DFT results

intermetallic Rh7In [Fm-3m, cubic] / DFT (r2SCAN) / elastic constant (C11): 365 GPa / elastic constant (C12): 190 GPa / elastic constant (C44): 162 GPa
nickel platinum telluride Ni5PtTe12 [C2/m, monoclinic] / r2SCAN+rVV10 / formation energy: -0.26 eV per atom
La2H2ICl3 [P3m1, trigonal] / r2SCAN+rVV10 / electron density of states mass: 6.5 m_e / effective density of conduction states at 300 K: 4.2e+20 per cm³ / distance to the next conduction band: 0.09 eV / hole mass: 3.0 m_e / hole density of states mass: 6.7 m_e / effective density of valence states at 300 K: 4.4e+20 per cm³
(11-20) intermetallic ZrPdAg surface [P63/mmc, hexagonal], 7.1 Å film / DFT (LDA) (remark: doubtful: it includes the strain energy of another functional's geometry) / surface energy: 1.81 J/m²
Al2SrGeO6 [C2/c, monoclinic], O_i defect, in the growth that favours it most / r2SCAN with HSE06 band edges / formation energy with Fermi level in mid gap: 2.33 eV
zirconium niobium carbide ZrNb5C5 [C2/m, monoclinic], (001)-oriented surface, Nb termination above NbC and, on the other side, NbC termination above NbC and ZrC / DFT (r2SCAN) / mean surface energy: 2.65 J/m² / mean tensile surface stress averaged over directions: 1.0 N/m
intermetallic Fe2Co [P-3m1, trigonal] / DFT (r2SCAN) / nearest neighbours (Fe–Co): 2.45 Å / nearest neighbours (Fe–Fe): 2.46 Å
holmium iridium boride HoIr3B [Pm-3m, cubic] / DFT (r2SCAN) (remark: 4f moments left out) / net magnetic moment: 0.00 μB per atom
calcium thallium iodide CaTl2I4 [C2/m, monoclinic], -3.6% uniaxial strain along [010], other dimensions held / evGW0@PBEsol / calculated smallest direct gap: 3.942 eV
manganese nitride MnN [I4/mmm, tetragonal] / DFT (r2SCAN) / bulk modulus: 200 GPa
intermetallic Ag7Zn5In [Imm2, orthorhombic] / DFT (r2SCAN) / states at the Fermi level per eV per atom of its element (Ag 4d): 0.038 / states at the Fermi level per eV per atom of its element (Zn 3d): 0.005 / states at the Fermi level per eV per atom of its element (In 5s): 0.087 / states at the Fermi level per eV per atom of its element (In 5p): 0.58
intermetallic La3Mg5 [Im-3m, cubic] / DFT (r2SCAN) / states at the Fermi level per eV per atom of its element (La 5d): 1.48 / states at the Fermi level per eV per atom of its element (La 4f): 0.16
intermetallic SrNiAuCd [R3m, rhombohedral] / DFT (r2SCAN) / lattice constant a: 4.541 Å / lattice constant c: 15.75 Å / density: 8.071 g/cm³ / mean distance to the nearest neighbour: 2.729 Å / shortest distance from Sr to its first shell of neighbours: 2.929 Å / longest distance from Sr to its first shell of neighbours: 3.526 Å
crystalline Ti3Mo gate electrode on a-HfO2, with 7 interfacial O atoms per nm² / r2SCAN with HSE06 band edges (remark: a learned potential made the glass; doubtful) / hole barrier: 4.262 eV
a-Ga0.47Zn0.27Al0.14In0.12O1.36 / r2SCAN with HSE06's shift (remark: a learned potential made the glass) / refractive index at 633 nm: 1.895
TaRb2I2Br4 [Fmmm, orthorhombic] / r2SCAN+rVV10 / quadrupole coupling size (Ta): 1081 MHz / highest NQR line (Ta): 220 MHz / field gradient Vzz (I): 28.0 ×10²¹ V/m² / field gradient's asymmetry (I): 0.24 / quadrupole coupling size (I): 466 MHz / highest NQR line (I): 138 MHz
P-3m1 Ta2C(0001) on R-3m B6P(01-12) / r2SCAN+rVV10 / shortest distance across: 2.34 Å / interface dipole: 0.56 eV
Rb2SnI6O18 [R-3, rhombohedral] / DFT (r2SCAN) / highest polar longitudinal frequency: 834 cm-1
intermetallic Sr4Ca3Au2 [C2/m, monoclinic] / DFT (r2SCAN) / elastic constant (C44): 5.9 GPa / elastic constant (C55): 8.5 GPa / elastic constant (C66): 14.8 GPa / elastic constant (C15): 0.5 GPa / elastic constant (C25): 1.4 GPa / elastic constant (C35): -0.6 GPa
Sn2MnTe4 [C2/m] / SevenNet-l3i5 (machine-learned potential) (remark: doubtful: it relaxed to a cell whose proportions differ from the given one's by over 8%) / formation energy: -0.15 eV per atom
Cd2ZnSe3 [Imm2], holes / r2SCAN with spin–orbit coupling / highest power factor over relaxation time (300 K): 6.8 ×10¹⁰ W/(m K² s) / highest power factor over relaxation time (600 K): 26 ×10¹⁰ W/(m K² s) / highest power factor over relaxation time (900 K): 50 ×10¹⁰ W/(m K² s)
C40 CrSi2 [P6222], -2% biaxial strain in the (0001) plane / PET-MAD-S 1.6 (machine-learned potential) / volume: 11.3 Å³ per atom [lab value: unstrained CrSi2 (P6422): volume = 12.02 Å³/atom (diffraction)]
Fd-3m TiW(100) [bcc (100)] on Im-3m W(100), lattice match 3 / r2SCAN+rVV10 / work of separation: 7.79 J/m² / shortest distance across: 2.72 Å / contact potential: -0.623 eV
Ca3AgGa2 [Cmmm] / DFT (r2SCAN) / colour CIELAB (L*): 80 / colour CIELAB (a*): 3 / colour CIELAB (b*): 7 / colour CIELAB (C*): 8